DFT results

RbAgPu2S4 [Cmcm]
functional: r2SCAN+rVV10
energy separation between the spin-up and spin-down valence band maxima: 1.37 eV
spin splitting between the conduction band edges: 0.95 eV

orthorhombic MnYB4 [Pbam, #55]
functional: DFT-r2SCAN
density of states at the Fermi energy: 0.26 per eV per atom

orthorhombic GaCu2Sr [Pmmn, #59]
functional: DFT-r2SCAN
V/N: 20.6 Å3/atom
experiment: GaCu2Sr (R-3m): volume = 20.96 Å³/atom (diffraction)

monoclinic KGeVCl6 [C2, #5], ferromagnetic alignment
functional: DFT-r2SCAN
calculated band gap: 0.28 eV

BaSrPdGa [R3m]
functional: r2SCAN+rVV10
single-layer total magnetization: 0.45 μB per formula unit
vertical distance between the top and bottom atoms of a layer: 3.99 Å
single-layer strain on separation from the parent crystal: 1.0 %
stacking period per layer in the parent crystal: 8.23 Å
minimum interlayer atom–atom distance: 4.82 Å

Cs2(AsF6)F2 [C2/m]
functional: DFT-r2SCAN
V/N: 22.3 Å3/atom

La6Ir2Pt [P-31m]
functional: DFT-r2SCAN
perceptual lightness L*: 75
redness (a*): 6
CIELAB b*: 18
CIE 1976 a,b chroma: 19

triclinic Re3TlSe4Cl2 [P-1, #2], temp. 300 K
functional: r2SCAN+rVV10
κ_L: 0.59 W/m·K
k_L (no isotope scattering): 0.60 W/m·K
κ_lat (grain size 100 nm): 0.48 W/m·K
lattice component of thermal diffusivity: 0.36 mm²/s
ρc_v: 1.64 MJ/(m³ K)
anharmonic phonon linewidth as a percentage of phonon frequency (weighted by heat capacity): 2.1

TaPdAu [Imm2]
functional: DFT-r2SCAN
PDOS(E_F) of tantalum 5d orbitals per eV per atom of Ta: 0.74
PDOS(E_F) of palladium 4d orbitals per eV per atom of Pd: 0.21
PDOS(E_F) of gold 5d orbitals per eV per atom of Au: 0.075

SrSnF4 [P4/mmm]
functional: r2SCAN + spin-orbit coupling
energy separation of the spin-split valence bands: 0.00 meV
linear spin-splitting coefficient for holes: 0.00 eV Å
spin splitting Δ_CB: 0.00 meV
linear spin-splitting coefficient of the conduction band: 0.00 eV Å

trigonal Th2PI2 [P-3m1, #164]
functional: vdW-DF3-opt2
interlayer sliding barrier: 1.41 meV/Å²
interlayer sliding barrier (at the harder gap if there are two): 1.41 meV/Å²

RbTlPbBr6 [P312]
functional: r2SCAN+rVV10
n-type DOS effective mass: 0.96 m_e
N_C (300 K): 2.3e+19 per cm³
gap to the next-higher conduction band: 2.72 eV
hole eff. mass: 6.1 m_e
valence-band density-of-states effective mass: 7.1 m_e
effective valence band density of states (300 K): 4.7e+20 per cm³

BiInTe2 [R3m]
functional: r2SCAN + spin-orbit coupling
remark: The undoped crystal's own electrons and holes change the coefficient by 10 μV/K or more up to 10²⁰ per cm³ at 300 K, up to 10²⁰ at 600 K and up to 10²⁰ at 900 K, and the second set's often at heavier doping and lower temperature too. Those values hang on the overlap, and on giving electrons and holes the same relaxation time. r2SCAN can close a real gap. HSE06 gives these bands no gap
undoped electrical conductivity over relaxation time along the a axis at room temperature: 10 ×10¹⁸ per Ω m s
undoped electrical conductivity over relaxation time along the a axis at 600 K: 14 ×10¹⁸ per Ω m s
undoped electrical conductivity over relaxation time along the a axis at 900 K: 22 ×10¹⁸ per Ω m s
undoped electrical conductivity over relaxation time along the c axis at room temperature: 17 ×10¹⁸ per Ω m s
undoped electrical conductivity over relaxation time along the c axis at 600 K: 25 ×10¹⁸ per Ω m s
undoped electrical conductivity over relaxation time along the c axis at 900 K: 36 ×10¹⁸ per Ω m s

Ni2ScAsO6 [R3]
functional: r2SCAN+U
hole effective mass in the ab plane: 8.4 m_e
hole effective mass along the c axis: 5.2 m_e

BaRuAl4 [Pmma]
functional: DFT-r2SCAN
density of states at the Fermi energy: 0.54 per eV per atom

tetragonal NiTh2C2 [I4/mmm, #139]
functional: the RPA on the volume (on r2SCAN's orbitals)
V_0 (RPA): 17.56 Å3/atom

triclinic MoBa2F7 [P1, #1]
functional: r2SCAN+U
ratio of bulk to shear moduli (K/G): 2.57
v_l: 4.05 km/s
shear-wave speed c_s: 2.05 km/s
Debye velocity: 2.30 km/s
characteristic Debye temperature Θ: 270 K
κ_min: 0.71 W/m·K

monoclinic WCu4Se5 [P2/c, #13]
functional: r2SCAN+rVV10
ρ: 6.57 g/cm3
energy above the convex hull of competing phases: 51 meV per atom
cohesive energy per atom: 4.11 eV atom⁻¹
density of states at the Fermi level: 0.33 per eV per atom

2H-gallium arsenide, As-on-Ga antisite
functional: r2SCAN with HSE06 band edges
remark: further charges may be stable
ZPL energy for electron capture by the +1 charge state: 0.75 eV
Franck–Condon relaxation energy on electron trapping by the +1 charge state: 0.14 eV
average vibrational quantum for electron capture by a centre of charge +1: 25 meV
lower bound on the Huang–Rhys factor S for electron capture in charge state +1: 5.8
classical electron capture barrier for charge state +1: 0.63 eV
peak photon energy emitted if electron capture by the +1 charge state is radiative: 0.60 eV

rhombohedral Al3ZnSc4 [R-3m, #166]
functional: DFT-r2SCAN
shear modulus: 48 GPa
tensile modulus: 121 GPa

SrPbCl4 [P4/mmm]
functional: rSCAN
V/N: 28.2 Å3/atom

K10Zn4Ge4Se3S14 [Imm2]
functional: DFT-HSE06
calculated band gap: 2.96 eV

hexagonal Mo2Se3S [P-6m2, #187], neutral Se-site vacancy, Wyckoff position 2g (0, 0, 0.31), Se-rich limit
functional: r2SCAN+rVV10
defect formation energy (no ionic relaxation): 3.11 eV
Δμ_tot: 0.0 Bohr magnetons

beta-BiB3O6 [P21/c]
functional: DFT-HSE06
optical dielectric constant: 3.47
refractive index: 1.86
birefringence δ: 0.071
R (below E_g): 0.091
electronic polarizability volume: 11.2 Å³ per formula unit
experiment: BiB3O6 (C2): refractive index = 1.7585 (single crystal, least principal value); BiB3O6 (monoclinic, C2): electronic permittivity = 2.9 (single crystal, along b, 300 K, polarized IR reflectivity)